compound  symmetry  system  theory  remark  average volume per atom [Å^3/atom]  experiment
Ag3 As1 Se3  #161  -  r2SCAN meta-GGA  -  23.9  volume 23.06 Å³/atom (diffraction)
Br3 I3 Rb2 Zr1  #166  3 GPa  r2SCAN meta-GGA  -  34.3  -
Al2 C2 Cr1 Ta3  #156  +1% (0001) biaxial strain  DFT (PBEsol)  -  13.5  -
Fe4 Mn5 Pd1  #123  -  optPBE-vdW  -  12.0  -
Co1 Ir1  #70  -  DFT (PBEsol)  doubtful: it relaxed to a cell whose proportions differ from the given one's by over 8%  12.1  -
HfSb2  P4/nmm  -  r²SCAN+SOC  -  24.2  HfSb2 (Pnnm): volume 24.00 Å³/atom (diffraction)
Li2WS4  I-42m  -  rev-vdW-DF2  -  24.1  -
K2 Li1 Na1 S1 Se1  #25  -  WC  -  24.9  -
SnCSi  Imm2  +1.2% biaxial strain in the (001) plane  HSE06 hybrid DFT  -  17.2  -
F5 Mo1 N1 Tl3  #1  -  r²SCAN+U  -  19.0  -
Ga1 Hf1 La1  #129  -  r2SCAN meta-GGA  -  26.0  -
Ag1 La1 O1 Se1  #129  uniaxial [001] strain of -2%  vdW-DF2  doubtful: the cell isn't fully relaxed  22.0  -
Co1 Mn1 Ni5 Pt1  #123  -  DFT (PBEsol)  -  11.3  -
Cu1 Ga1 Hg1 Te3  #8  -  r2SCAN meta-GGA  -  29.8  -
ordered Ca4Sb2.5As0.5  #82  -  r²SCAN+rVV10  -  29.1  -
Al1 C2 Nb4  #166  -  r2SCAN meta-GGA  -  14.5  -
Hf1 S5 Sn1 Sr1  #15  -  r2SCAN meta-GGA  -  25.7  -
h-thulium orthoferrite  -  -  r²SCAN+U  -  12.1  TmFeO3 (Pnma): volume 11.10 Å³/atom (diffraction)
zirconium triselenide (ZrSe3)  #11  -  r²SCAN+rVV10  -  24.1  volume 23.89 Å³/atom (diffraction)
Co1 Mn1 Pt1 Ti1  #47  -  r2SCAN meta-GGA  -  13.9  -
Mg1 Ni3 O7  #167  -  r2SCAN meta-GGA  -  10.3  -
Al1 Be1 Y1  #187  -  r2SCAN meta-GGA  -  19.0  -
Ba2 Bi2 Se5  #164  -  r²SCAN+rVV10  -  31.9  -
Al1 Mg4 Sn1  #123  -  r2SCAN meta-GGA  -  25.1  -